{"compound": "CaCoZnP", "space_group": "P4/nmm", "method": "r2SCAN", "(ρλ)_max (worst transport axis) [×10⁻¹⁶ Ω m²]": 44.1, "spin polarisation of the current [%]": 11}
{"compound": "InPS4", "space_group": "I-4", "method": "r2SCAN", "remark": "signs depend on the cell's orientation", "SHG coefficient d31 [pm/V]": -20.2, "SHG coefficient d14 [pm/V]": -19.8}
{"compound": "Ni5Ga3", "space_group": "Pbam", "method": "r2SCAN", "Ni 3d partial density of states at the Fermi level per eV per Ni atom": 0.63, "Ga 4s partial density of states at the Fermi level per eV per Ga atom": 0.028, "Ga 4p partial density of states at the Fermi level per eV per Ga atom": 0.27}
{"compound": "BaAu2Al4", "space_group": "Pnma", "method": "r2SCAN", "d_NN(Au–Al) [Å]": 2.52, "d_NN(Ba–Al) [Å]": 3.43}
{"compound": "Ba3ZnNb2O9", "space_group": "P-3m1", "system": "temp. 600 K", "method": "r2SCAN", "phonon frequency at which cumulative κ_lat reaches 50% of the total [cm⁻¹]": 75, "phonon frequency at which cumulative κ_lat reaches 90% of the total [cm⁻¹]": 328}
{"compound": "LiCrSnF6", "space_group": "P312", "method": "r²SCAN+U", "N_v at 300 K [cm^-3]": 8.4e+19, "ΔE to next VB (same spin) [eV]": 0.75, "absolute energy difference between the majority- and minority-spin VBMs [eV]": 0.37}
{"compound": "Fe3Al", "space_group": "I4/mmm", "method": "r2SCAN", "unscreened intraband plasma energy [eV]": 5.77, "lowest plasmon frequency [eV]": 18.57, "plasmonic quality factor −ε_1/ε_2 at 633 nm": 0.22, "total solar absorptance of an opaque surface [%]": 38, "luminous transmittance of a 10 nm thick film [%]": 26, "hyperbolic window width [eV]": 0.00}
{"compound": "Ba3AgF7", "space_group": "Cmcm", "method": "r2SCAN", "remark": "has imaginary modes", "most imaginary phonon frequency [cm⁻¹]": -49, "frequency of the highest phonon mode [cm⁻¹]": 372, "highest LO phonon frequency at Γ [cm⁻¹]": 372}
{"compound": "Zn3BeSe4", "space_group": "I-42m", "system": "Zn on Se's site", "method": "r²SCAN with HSE06 band edges", "(-1/-2) double acceptor level above the valence band [eV]": 2.91, "(-1/-2) double acceptor level below the conduction band [eV]": 0.07}
{"compound": "Z-phase NbCrN", "system": "-0.5% uniaxial deformation along [110]", "method": "PBEsol", "V/N [Å^3/atom]": 11, "expt.": "unstrained NbCrN (P4/nmm): volume = 11.36 Å³/atom (diffraction)"}
{"compound": "monolayer GaS on Nb2CS2", "method": "r²SCAN+rVV10", "unrelaxed separation energy per unit area [J/m²]": 0.265, "height of the monolayer above the substrate surface [Å]": 3.37, "WF of the contact [eV]": 5.65, "E_vac(with sheet) − E_vac(without sheet) [eV]": -0.144}
{"compound": "Mn2FeSn3", "space_group": "Cmmm", "method": "r2SCAN", "volumetric mass density [g cm⁻³]": 7.44}
{"compound": "Ni6InSb", "space_group": "Pmm2", "method": "r2SCAN", "nearest-neighbour spacing d(Ni–Ni) [Å]": 2.50, "d_NN(Ni–Sb) [Å]": 2.58, "d_NN(Ni–In) [Å]": 2.60}
{"compound": "Mg6VO8", "space_group": "Fm-3m", "method": "r²SCAN+U", "J_s [T]": 0.079}
{"compound": "HfOSe", "space_group": "P4/nmm", "method": "PBEsol", "lowest optical phonon frequency at Γ (imaginary shown as negative) [cm⁻¹]": 117.5, "average lattice thermal conductivity at 300 K [W/m·K]": 10.97, "κ_L perpendicular to c at 300 K [W/m·K]": 12.87, "c-axis lattice thermal conductivity at 300 K [W/m·K]": 7.168, "directionally averaged lattice thermal conductivity at 300 K without isotope scattering [W/m·K]": 11.39}
{"compound": "NbFe8Al3", "space_group": "P3m1", "method": "r2SCAN", "unscreened plasma frequency [eV]": 2.86, "square root of the mean-square Fermi velocity [×10⁵ m/s]": 2.73, "ρλ [×10⁻¹⁶ Ω m²]": 18.4, "minimum plasma frequency [eV]": 2.49, "ω_p,max [eV]": 3.48, "resistivity × MFP along the best axis [×10⁻¹⁶ Ω m²]": 14.0}
{"compound": "MgTe3O8", "space_group": "C2/c", "method": "r2SCAN", "mean Bader basin volume V_Bader of Mg [Å³]": 5.4, "mean Bader basin volume V_Bader of Te [Å³]": 12.9, "mean Bader basin volume V_Bader of O [Å³]": 13.1}
{"compound": "CaScPt2Zn", "space_group": "I-4m2", "method": "r2SCAN", "absolute value of the nuclear quadrupole coupling constant of scandium [MHz]": 6.52, "maximum scandium nuclear quadrupole resonance (NQR) frequency [MHz]": 1.40, "electric field gradient V_zz at Zn [×10²¹ V/m²]": 0.12, "quadrupole asymmetry parameter for zinc": 0.00, "absolute value of the nuclear quadrupole coupling constant of zinc [MHz]": 0.343, "maximum zinc nuclear quadrupole resonance (NQR) frequency [MHz]": 0.103}
{"compound": "CaAg2NiF6", "space_group": "Pmmn", "method": "r²SCAN+U", "J_s [T]": 0.16}
{"compound": "Zr3Cu4Zn4", "space_group": "C2/m", "method": "r2SCAN", "unscreened plasma frequency [eV]": 3.10, "square root of the mean-square Fermi velocity [×10⁵ m/s]": 2.96, "ρλ [×10⁻¹⁶ Ω m²]": 16.4, "minimum plasma frequency [eV]": 2.56, "ω_p,max [eV]": 3.35, "resistivity × MFP along the best axis [×10⁻¹⁶ Ω m²]": 13.6}
{"compound": "Pb3SnTe4", "space_group": "C2/m", "system": "(001) in-plane biaxial strain of -0.5%", "method": "GFN1-xTB (tight binding)", "V/N [Å^3/atom]": 29}
{"compound": "RhAg8", "space_group": "I4/mmm", "method": "r2SCAN", "avg. Im ε_inter for λ from 800 to 2500 nm": 33}
{"compound": "Y3Mg3Cu2Ga", "space_group": "P-62m", "method": "r2SCAN", "mean Bader basin volume V_Bader of Y [Å³]": 18.5, "mean Bader basin volume V_Bader of Mg [Å³]": 8.8, "mean Bader basin volume V_Bader of Cu [Å³]": 36.1, "mean Bader basin volume V_Bader of Ga [Å³]": 42.8}
{"compound": "Eu2TeI2", "space_group": "P-3m1", "method": "r²SCAN+rVV10 shifted to the HSE06 gap", "ordinary index n_o at 589 nm (E ⊥ c)": 2.87, "n (E ∥ c, λ = 589 nm)": 2.44}